First-principles data

At the vdW-DF3-opt2 level, InAu$_3$Sb (P3m1, No. 156) shows a density of states within about 0.4 eV of the Fermi level of 0.328 states/eV per atom.
According to LDA, V$_2$NbS$_2$Se$_4$ (P3m1, No. 156) (spin-restricted) (remark: doubtful: the average over energy may be far from the value at the Fermi level itself, and can even change the other way) has a density of states within about 0.4 eV of the Fermi level of 0.780 states/eV per atom.
According to LDA, BaRh2Ge2 (I4/mmm) has a density of states within about 0.4 eV of the Fermi level of 0.365 states/eV per atom.
According to r²SCAN+rVV10, gallium substituting for silicon (GaSi) in Ti$_3$Si (Cmcm, No. 63) (substituted fraction x = 1/8) has a density of states within about 0.4 eV of the Fermi level of 0.889 states/eV per atom.
According to LDA, SnTi$_3$ (Cmcm, No. 63) has a density of states within about 0.4 eV of the Fermi level of 1.199 states/eV per atom.
At the r2SCAN level, Au$_4$V (C2/m, No. 12) ((100) in-plane biaxial strain of +3%) (remark: doubtful: the cells may be in different spin or electronic states, so their differences needn't come from the stated change) shows a density of states within about 0.4 eV of the Fermi level of 0.494 states/eV per atom, a largest spin moment on one atom of 2.503 μB, an energy relative to the unstrained cell of 14.22 meV/atom and a mean in-plane stress, positive in tension of 3.425 GPa. Experimentally, unstrained Au4V (I4/m) has an ordered moment of 1 μB (for V, pulsed-field magnetization).
According to OFR2, GaCu$_8$Si$_2$ (Immm, No. 71) has a density of states within about 0.4 eV of the Fermi level of 0.269 states/eV per atom.
According to AM05, a neutral oxygen interstitial (O$_{i}$) in ZrHf$_5$N$_5$ (C2/m, No. 12) (44-atom host supercell) has a density of states within about 0.4 eV of the Fermi level of 0.340 states/eV per atom.